Task: estimate the LDA result for manganese bismuth telluride (space group R-3m).
Answer: c33 55.9 GPa, c44 32.6 GPa and c66 25.5 GPa

Task: estimate the SCAN result for aluminium.
Answer: c33 111 GPa, c44 21.9 GPa and c66 21.9 GPa
When Al (Fm-3m) is measured, the C44 is 28 GPa (fcc, single crystal, 300 K, literature measurements).

Task: estimate the optB86b-vdW result for Cs2AgBiCl6 double perovskite (space group Fm-3m).
Answer: c33 49.9 GPa, c44 8.6 GPa and c66 8.6 GPa
Measurements on it find a C44 of 8.55 GPa (single crystal, 293 K, Brillouin light scattering).

Q: What does optB88-vdW give for MoW4C5 (space group P-6m2)?
A: The c33 is 917.5 GPa, the c44 is 282.4 GPa and the Poisson's ratio (Hill) is 0.213.